α-molybdenum trioxide in Pnma, no. 62, biaxially strained by +0.8% in the (100) plane
functional: r²SCAN+rVV10
average volume per atom: 12.4 Å3/atom
lab value: unstrained MoO3 (Pnma): volume = 12.69 Å³/atom (diffraction)

BaNi2Cd in R-3m, no. 166
functional: DFT-PBEsol
average volume per atom: 22.1 Å3/atom

L12 Mn3Ge in Pm-3m, +1% biaxial strain in the (001) plane
functional: LAK
average volume per atom: 16.0 Å3/atom

CoNi2Pt3Al6 in Pm, no. 6
functional: MACE-MPA-0 (machine-learned potential)
average volume per atom: 13.3 Å3/atom

Sr2PtP2 in C2/m, no. 12
functional: DFT-r2SCAN
average volume per atom: 23.8 Å3/atom

cesium manganese bromide in P63/mmc, no. 194, biaxially strained by -2% in the (0001) plane
functional: DFT-r2SCAN
remark: not the ground state
average volume per atom: 32.2 Å3/atom
lab value: unstrained CsMnBr3 (P63/mmc): volume = 32.76 Å³/atom (diffraction)

BaMgZnS3 in Cmcm, no. 63
functional: DFT-r2SCAN
average volume per atom: 22.3 Å3/atom

C3H12GaN in R3m, at 8 GPa
functional: vdW-DF3-opt1
average volume per atom: 6.7 Å3/atom
lab value: C3H12GaN (R3m) at ambient pressure: volume = 9.78 Å³/atom (150 K, diffraction)

AgI2Br in P21/c, no. 14
functional: r²SCAN+rVV10
average volume per atom: 33.5 Å3/atom

HgCdTe2 in R3m
functional: HSE06+D3
average volume per atom: 33.4 Å3/atom

CuZn6 in Fm-3m, no. 225
functional: DFT-PBEsol
average volume per atom: 14.5 Å3/atom

NbIrSn in F-43m, -0.8% biaxial strain in the (001) plane
functional: DFT-r2SCAN
average volume per atom: 19.7 Å3/atom

CdPb3Sn2S6 in Pm, no. 6, at 3 GPa
functional: GAM
average volume per atom: 25.9 Å3/atom

FeIr8 in I4/mmm, no. 139, biaxially strained by +3% in the (001) plane
functional: DFT-PBEsol
average volume per atom: 14.2 Å3/atom

Fr2YInI6 in Fm-3m, no. 225
functional: LDA+SOC
average volume per atom: 45.6 Å3/atom

AuAlS2 in I-42d
functional: MACE-MPA-0+D3(BJ) (machine-learned potential)
remark: doubtful: it relaxed to a cell whose proportions differ from the given one's by over 8%
average volume per atom: 20.5 Å3/atom

TaNbAs4 in P2/m, 1 + 1 superlattice
functional: LAK
average volume per atom: 18.7 Å3/atom

Cu6GaGe in P-6m2, no. 187
functional: r²SCAN-L
average volume per atom: 12.5 Å3/atom

Li2InGaTe4 in I-4, at 8 GPa
functional: SevenNet-0+D3(BJ) (machine-learned potential)
remark: doubtful: it relaxed to a cell whose proportions differ from the given one's by over 8%
average volume per atom: 25.2 Å3/atom

PtMgIn in F-43m, no. 216
functional: MS-PBEl
average volume per atom: 21.1 Å3/atom

K2PtU3O12 in R-3m
functional: DFT-r2SCAN
average volume per atom: 17.9 Å3/atom

HfNbW2N4 in P3m1
functional: SevenNet-l3i5 (machine-learned potential)
average volume per atom: 10.9 Å3/atom

AgCrF6 in P-1, no. 2
functional: r²SCAN+U+rVV10
average volume per atom: 12.4 Å3/atom

CsAg2I3 in Immm, no. 71
functional: M06-SX
average volume per atom: 39.2 Å3/atom
lab value: CsAg2I3 (Pnma): volume = 39.52 Å³/atom (diffraction)